Simulation summary

RhAsO4 in I4_1md, tetragonal by DFT-r2SCAN => formation energy -1.11 eV per atom
AgBiS2 in R-3m, rhombohedral by PET-OMAD-S (machine-learned potential) => volume 21.2 Å³ per atom [experimental value: AgBiS2 (P-3m1): volume = 22.79 Å³/atom (diffraction)]
hexagonal La2O2S in P-3m1 by DFT-r2SCAN => net magnetic moment 0.00 μB per atom
WMo in Pmmm, (001) surface, 4.4 Å film by DFT-PBEsol => work function 4.58 eV
InAlPSb in R3m, rhombohedral, (11-20) facet, thickness t = 4.3 Å by PET-MAD-S 1.6 (machine-learned potential) => surface energy 0.53 J/m²
InB3N4 in P-43m, cubic, biaxial ε∥ = +1.5%, (001) plane by DFT-PBEsol => density 5.206 g/cm³, mean distance to the nearest neighbour 1.709 Å, shortest distance from In to its first shell of neighbours 1.972 Å, longest distance from In to its first shell of neighbours 1.972 Å, strain normal to the (001) plane -1.238 %
elpasolite Cs2KScCl6, (110) facet, thickness t = 15.7 Å by DFT (LDA) => surface electron affinity 3.02 eV
Bi2GeI2 in R-3m, rhombohedral by r2SCAN+rVV10 => density 6.70 g/cm³, energy above competing phases 129 meV/atom, cohesive energy 2.56 eV/atom
KNO2 in Cm, monoclinic by DFT-r2SCAN => density 1.95 g/cm³, energy above competing phases 16 meV/atom, cohesive energy 3.81 eV/atom [experimental value: density = 1.915 g/cm³ (monoclinic)]
BaHgS2 in Cmc21 by DFT-HSE06 => computed least direct gap 1.99 eV
Ga2YN3 in I-4m2, tetragonal by PET-OMAD-S (machine-learned potential) => lowest optical phonon at the zone centre (negative if imaginary) 120.0 cm⁻¹
TiVC2 in R-3m by DFT-r2SCAN => volume 9.5 Å³ per atom
Be2PN3 in Cmc2_1, orthorhombic by diffusion Monte Carlo on cohesion (with LDA's fixed nodes, against r2SCAN) => correction by diffusion Monte Carlo to the cohesive energy -0.12 eV per atom
Sr5Ga5Si3H2 in R3m, rhombohedral by isotropic Eliashberg theory in PBEsol => superconducting temperature by isotropic Eliashberg theory 2.0 K
SnO2 in I-42d by PET-OMAD-S (machine-learned potential) => volume 21.8 Å³ per atom [experimental value: SnO2 (P42/mnm): volume = 11.97 Å³/atom (diffraction)]
TeO2 in Pbcn, orthorhombic by r2SCAN+rVV10 => formation energy -1.08 eV per atom [experimental value: TeO2 (P41212): formation enthalpy = -322.6 kJ/mol (298 K)]